Calculated properties

crystal & space group & functional & result & expt. \\
\hline
YPS4 & P-1 & r2SCAN+rVV10 shifted to the HSE06 gap & refractive index at 589 nm (at 26° from c) 2.30; refractive index at 589 nm (at 21° from b) 2.38; refractive index at 589 nm (nearly perpendicular to the bc plane) 2.47 & - \\
NaTl₃(SeO₄)₂ & P-3m1, trigonal & r2SCAN shifted to the HSE06 gap & refractive index at 589 nm (across c) 1.96; refractive index at 589 nm (along c) 2.00 & - \\
YAgO₂ & P6₃/mmc, hexagonal & r2SCAN shifted to the HSE06 gap & refractive index at 589 nm (across c) 2.15; refractive index at 589 nm (along c) 2.06 & - \\
KUO₃I & P2₁/m, monoclinic & r2SCAN shifted to the HSE06 gap & refractive index at 589 nm (at 18° from a) 1.95; refractive index at 589 nm (at 28° from c) 2.24; refractive index at 589 nm (along b) 2.31 & - \\
BaY₆Si₃B₆O₂₄F₂ & P3m1, trigonal & r2SCAN shifted to the HSE06 gap & refractive index at 589 nm (across c) 1.77; refractive index at 589 nm (along c) 1.75 & - \\
C₃H₄N₆O₂ & P2₁/c, monoclinic & r2SCAN+rVV10 shifted to the HSE06 gap & refractive index at 589 nm (at 32° from c) 1.66; refractive index at 589 nm (along b) 1.78; refractive index at 589 nm (at 40° from a) 1.93 & - \\
UI3Cl & C2/m & r2SCAN+rVV10 shifted to the HSE06 gap & refractive index at 589 nm (at 29° from c) 2.34; refractive index at 589 nm (at 18° from a) 2.45; refractive index at 589 nm (along b) 2.51 & - \\
Li2PbNpO6 & R3 & r2SCAN shifted to the HSE06 gap & refractive index at 589 nm (across c) 2.24; refractive index at 589 nm (along c) 2.25 & - \\
alpha-ZnP₂ & - & r2SCAN shifted to the HSE06 gap & refractive index at 589 nm (across c) 3.27; refractive index at 589 nm (along c) 3.17 & refractive index 3.28 (single crystal, at 632.8 nm, in the basal plane, 293 K), refractive index 3.115 (single crystal, at 632.8 nm, along c, 293 K) \\
TlBS₂ & R-3m, rhombohedral & r2SCAN shifted to the HSE06 gap & refractive index at 589 nm (across c) 2.86; refractive index at 589 nm (along c) 2.74 & - \\
Na₄Tb₃ScS₈ & R-3m, rhombohedral & r2SCAN shifted to the HSE06 gap & refractive index at 589 nm (across c) 2.43; refractive index at 589 nm (along c) 2.26 & - \\
RbAlSiO₄ & P6₃, hexagonal & r2SCAN shifted to the HSE06 gap & refractive index at 589 nm (across c) 1.55; refractive index at 589 nm (along c) 1.54 & refractive index 1.53 (hexagonal, nepheline type, at 589 nm, in the basal plane), refractive index 1.526 (hexagonal, nepheline type, at 589 nm, along c) \\
FrAcSe₂ & R-3m, rhombohedral & r2SCAN+rVV10 shifted to the HSE06 gap & refractive index at 589 nm (across c) 2.31; refractive index at 589 nm (along c) 2.24 & - \\
K₄La₃NpS₈ & R-3m, rhombohedral & r2SCAN+rVV10 shifted to the HSE06 gap & refractive index at 589 nm (across c) 2.50; refractive index at 589 nm (along c) 2.12 & - \\
KTl2PuF6 & C2/m & r2SCAN shifted to the HSE06 gap & refractive index at 589 nm (along b) 1.67; refractive index at 589 nm (nearly perpendicular to the ab plane) 1.68; refractive index at 589 nm (at 9° from a) 1.71 & - \\
CdSe & I4/m, tetragonal & r2SCAN+rVV10 shifted to the HSE06 gap & refractive index at 589 nm (across c) 2.69; refractive index at 589 nm (along c) 2.53 & CdSe (hexagonal, P63mc): refractive index 2.452 (single crystal, at 3390 nm, in the basal plane); CdSe (wurtzite, P63mc): refractive index 2.5 (along c, 298 K, average between LO phonon and gap (n infinity)) \\
ZrS2 & P63/mmc & r2SCAN+rVV10 shifted to the HSE06 gap & refractive index at 589 nm (across c) 3.31; refractive index at 589 nm (along c) 2.88 & ZrS2 (P-3m1): refractive index 3.14 (in the basal plane), refractive index 1.74 (along c) \\
Os₂As₃P & Pm, monoclinic & r2SCAN shifted to the HSE06 gap & refractive index at 589 nm (along b) 4.29; refractive index at 589 nm (nearly perpendicular to the ab plane) 4.76; refractive index at 589 nm (at 6° from a) 4.75 & - \\
C₄H₆N₄O₂ & Cmcm, orthorhombic & r2SCAN+rVV10 shifted to the HSE06 gap & refractive index at 589 nm (along a) 1.71; refractive index at 589 nm (along b) 1.55; refractive index at 589 nm (along c) 1.74 & - \\
NiPt(NH₃)₄(C₂O₄)₂·4H₂O & I222, orthorhombic & r2SCAN+U+rVV10 shifted to the HSE06 gap & refractive index at 589 nm (along a) 1.54; refractive index at 589 nm (along b) 1.59; refractive index at 589 nm (along c) 1.72 & - \\
LiBiW₂O₈ & P2/c, monoclinic & r2SCAN shifted to the HSE06 gap+SOC & refractive index at 589 nm (at 4° from a) 2.32; refractive index at 589 nm (along b) 2.34; refractive index at 589 nm (nearly perpendicular to the ab plane) 2.51 & - \\
RbTlF₂ & Pmc2₁, orthorhombic & r2SCAN shifted to the HSE06 gap & refractive index at 589 nm (along a) 1.81; refractive index at 589 nm (along b) 1.81; refractive index at 589 nm (along c) 1.77 & - \\
CsTlCoCl₄ & P2₁/m, monoclinic & r2SCAN+U+rVV10 shifted to the HSE06 gap & refractive index at 589 nm (along b) 1.82; refractive index at 589 nm (at 11° from c) 1.84; refractive index at 589 nm (at 27° from a) 1.86 & - \\
RbNaGa₂Cl₈ & R-3, rhombohedral & r2SCAN+rVV10 shifted to the HSE06 gap & refractive index at 589 nm (across c) 1.70; refractive index at 589 nm (along c) 1.69 & - \\
Ca2ZnMoO6 & P21/c & r2SCAN shifted to the HSE06 gap & refractive index at 589 nm (at 11° from c) 2.32; refractive index at 589 nm (at 46° from a) 2.34; refractive index at 589 nm (along b) 2.35 & - \\
W₂MoTe₂Se₄ & P3m1, trigonal & r2SCAN+rVV10 shifted to the HSE06 gap & refractive index at 589 nm (across c) 4.42; refractive index at 589 nm (along c) 3.39 & - \\
LiAuC₂ & P-6m2, hexagonal & r2SCAN shifted to the HSE06 gap & refractive index at 589 nm (across c) 2.22; refractive index at 589 nm (along c) 3.00 & - \\
C9H10N2S2 & P-1 & r2SCAN+rVV10 shifted to the HSE06 gap & refractive index at 589 nm (at 44° from c) 1.58; refractive index at 589 nm (at 34° from a) 2.02; refractive index at 589 nm (at 54° from c) 2.61 & - \\
Sr₆YMn(BO₃)₆ & P-1, triclinic & r2SCAN+U shifted to the HSE06 gap & refractive index at 589 nm (at 20° from c) 1.72; refractive index at 589 nm (at 32° from b) 1.77; refractive index at 589 nm (at 52° from a) 1.80 & - \\
In3AsTeSe2 & Cm & r2SCAN+rVV10 shifted to the HSE06 gap & refractive index at 589 nm (along b) 3.18; refractive index at 589 nm (at 25° from c) 3.23; refractive index at 589 nm (at 35° from a) 3.34 & - \\
Hf₂ON₂ & P1, triclinic & r2SCAN shifted to the HSE06 gap & refractive index at 589 nm (at 37° from a) 2.57; refractive index at 589 nm (at 53° from a) 2.58; refractive index at 589 nm (at 27° from b) 2.61 & - \\
Ba₃NdRu₂O₉ & P6₃/m, hexagonal & r2SCAN shifted to the HSE06 gap & refractive index at 589 nm (across c) 2.22; refractive index at 589 nm (along c) 2.73 & - \\